orthorhombic cesium thallium bromide Cs$_{3}$TlBr$_{4}$ [Pmm2, #25] / r2SCAN+rVV10 / calculated E$_{g}$ (direct): 4.07 eV
orthorhombic aluminum chromium vanadium oxide AlCrVO$_{4}$ [Imma, #74] / r2SCAN+U / calculated E$_{g}$ (direct): 0.97 eV
tetragonal cerium cadmium fluoride CeCdF$_{6}$ [P4$_{2}$/m, #84] / hybrid DFT (HSE06) / calculated E$_{g}$ (direct): 4.49 eV
3R-MoTe$_{2}$ / hybrid DFT (HSE06) / calculated E$_{g}$ (direct): 1.48 eV [measured: MoTe2 (P63/mmc): smallest direct gap = 1.03 eV (room-temperature photoluminescence)]
monoclinic mercury zinc iodide HgZnI$_{4}$ [P2$_{1}$/m, #11] / hybrid DFT (HSE06) / calculated E$_{g}$ (direct): 2.41 eV / calculated E$_{gap}$ with SO coupling: 2.09 eV
rhombohedral AgGe$_{2}$SbTe$_{4}$ [R3m, #160] / hybrid DFT (HSE06) / calculated E$_{g}$ (direct): 0.90 eV
NH4SF3 [P-1] / r2SCAN+D4 / calculated E$_{g}$ (direct): 3.03 eV
orthorhombic cesium copper oxide Cs$_{3}$CuO$_{3}$ [Cmcm, #63] / DFT (r2SCAN) / calculated E$_{g}$ (direct): 0.85 eV
trigonal Cs$_{2}$TeO$_{3}$ [P321, #150] / hybrid DFT (HSE06) / calculated E$_{g}$ (direct): 4.91 eV / calculated E$_{gap}$ with SO coupling: 4.75 eV / calculated density: 4.48 g/cm^3 / energy relative to the most stable decomposition products: -106 meV atom⁻¹
NaAlH4 [P-1] / DFT (PBE) / calculated E$_{g}$ (direct): 5.32 eV
Th2N2Se [P-3m1] / hybrid DFT (HSE06) / calculated E$_{g}$ (direct): 2.45 eV
rhombohedral rubidium lanthanum oxide RbLaO$_{2}$ [R$\bar{3}$m, #166] / DFT (PBE) / calculated E$_{g}$ (direct): 3.53 eV
rhombohedral Sr$_{2}$SbI [R3m, #160] / hybrid DFT (HSE06) / calculated E$_{g}$ (direct): 1.94 eV
rhombohedral CsBrO$_{3}$ [R3m, #160] / r2SCAN+rVV10 / calculated E$_{g}$ (direct): 4.43 eV
triclinic magnesium zinc beryllium selenide Mg$_{3}$ZnBeSe$_{5}$ [P1, #1] / r2SCANh / calculated E$_{g}$ (direct): 3.71 eV / calculated density: 3.84 g/cm^3 / energy relative to the most stable decomposition products: 31 meV atom⁻¹
KLi2TaO4 [Ama2] / hybrid DFT (HSE06) / calculated E$_{g}$ (direct): 6.05 eV
enargite Cu$_{3}$AsS$_{4}$ / hybrid DFT (HSE06) / calculated E$_{g}$ (direct): 0.94 eV [measured: smallest direct gap = 1.44 eV (optical and photocurrent spectra)]
orthorhombic RbTaB$_{2}$O$_{6}$ [Cmcm, #63] / DFT (r2SCAN) / calculated E$_{g}$ (direct): 3.98 eV
orthorhombic CsRbGeF$_{4}$ [Pnma, #62] / hybrid DFT (HSE06) / calculated E$_{g}$ (direct): 4.12 eV
orthorhombic LaBiO$_{2}$Te [Cmcm, #63] / hybrid DFT (HSE06) / calculated E$_{g}$ (direct): 1.94 eV
tetragonal Sc$_{2}$O$_{2}$(SO$_{4}$) [I$\bar{4}$2m, #121] / DFT (r2SCAN) / calculated E$_{g}$ (direct): 4.47 eV
hexagonal rubidium selenide Rb$_{2}$Se$_{2}$ [P$\bar{6}$2m, #189] / hybrid DFT (HSE06) / calculated E$_{g}$ (direct): 2.19 eV
triclinic silver lanthanum lutetium sulfide Ag$_{2}$LaLuS$_{4}$ [P$\bar{1}$, #2] / DFT (r2SCAN) / calculated E$_{g}$ (direct): 2.31 eV
hexagonal potassium tantalum selenide KTaSe$_{2}$ [P$\bar{6}$m2, #187] / hybrid DFT (HSE06) / calculated E$_{g}$ (direct): 1.52 eV / calculated density: 7.00 g/cm^3
hexagonal radium lanthanum silver chloride RaLaAgCl$_{6}$ [P$\bar{6}$, #174] / hybrid DFT (HSE06) / calculated E$_{g}$ (direct): 5.26 eV
tetragonal lithium silver fluoride LiAgF$_{4}$ [I4/mcm, #140] / r2SCAN+rVV10 / calculated E$_{g}$ (direct): 1.56 eV
monoclinic BeP$_{2}$O$_{6}$ [C2, #5] / PBE0 / calculated E$_{g}$ (direct): 9.18 eV / calculated density: 2.72 g/cm^3
monoclinic Ni(NH$_{3}$)$_{2}$Br$_{2}$ [C2/m, #12] / r2SCAN+rVV10 / calculated E$_{g}$ (direct): 1.89 eV
orthorhombic CsSrCl$_{3}$ [Pnma, #62] / hybrid DFT (HSE06) / calculated E$_{g}$ (direct): 6.81 eV
Cs2BiInCl6 [Fm-3m] / hybrid DFT (HSE06) / calculated E$_{g}$ (direct): 1.29 eV
hexagonal Hg$_{3}$AsSe$_{4}$Br [P6$_{3}$mc, #186] / r2SCAN+rVV10 / calculated E$_{g}$ (direct): 1.66 eV
orthorhombic lithium nickel fluoride LiNiF$_{4}$ [Cmm2, #35] / r2SCAN+U / calculated E$_{g}$ (direct): 0.88 eV